DFT results

## CoAsTe (P2_13, #198)
DFT (r2SCAN) results
E_form: -0.20 eV per atom

## Ag2HgSiSe2S2 (Fmm2)
DFT (r2SCAN) results
calculated energy band gap: 0.44 eV

## LiAlH4 (Pban, #50)
DFT (r2SCAN) results
V/N: 8.8 A^3/atom
lab value: LiAlH4 (P21/c): volume = 11.47 Å³/atom (diffraction)

## Y2Ni4PdGa3 (P-4m2, #115)
DFT (r2SCAN) results
CIELAB lightness: 80
CIELAB red-green coordinate a*: 1
CIELAB yellow-blue coordinate b*: 1
C* (CIELAB color): 2

## Ba2Ta5O9 (P4/mmm)
PBEsol with the coupling to phonons results
electronic heat capacity coefficient γel: 6.04 mJ/(mol K²)

## Ti2V2C3N (R-3m, #166)
WC results
N(E) within ~0.2 eV of EF: 0.452 states/eV per atom

## L12 Fe3Pt, (221) slab
DFT (r2SCAN) results
E_vac − EF: 4.54 eV

## Ca2Ir4Ga3Ge (P-4m2, #115)
DFT (r2SCAN) results
per-atom electron population of the occupied Ir(5d) states: 8.2
iridium 5d band centre (filled states only, Fermi level at zero): -2.57 eV
per-atom electron population of the occupied Ga(4s) states: 1.3
gallium 4s band centre (filled states only, Fermi level at zero): -7.09 eV
per-atom electron population of the occupied Ga(4p) states: 2.3
gallium 4p band centre (filled states only, Fermi level at zero): -3.43 eV